Si(S1−xSex)2 (x = 0.25) (space group No. 72), chemically disordered alloy; HSE06; theoretical Eg 3.43 eV
HfTi4Ir5 (space group P4/mmm); r2SCAN; D(EF) 0.74 per eV per atom
CsCdInI4 (space group P21/m); r2SCAN+rVV10; EFG tensor eigenvalue Vzz for Cs -2.10 ×10²¹ V/m²; Cs quadrupolar asymmetry parameter ηQ 0.76; magnitude of the Cs quadrupole coupling constant 0.174 MHz; position of the highest-frequency peak in the cesium NQR spectrum 0.035 MHz; EFG tensor eigenvalue Vzz for Cd -3.01 ×10²¹ V/m²; Cd quadrupolar asymmetry parameter ηQ 0.25
Sr2MnCrAsO3 (space group No. 129); HSE06; theoretical Eg (direct) 1.68 eV
VCoP2 (space group Pmc21); r2SCAN; magnetic moment per atom 0.00 μB per atom
Li2CoCl4 (space group P2/m); r2SCAN+U; magnetic moment per atom 0.00 μB per atom [experimental value: Li2CoCl4 (Cmmm): saturation moment per atom 0.34 μB (powder, in a saturating field, 2.5 K, SQUID magnetisation at 70 kOe)]
HfPtSb (space group No. 62); r2SCAN; V/N 20.4 Å³/atom
In2GaF5 (space group No. 107); HSE06; theoretical Eg 3.35 eV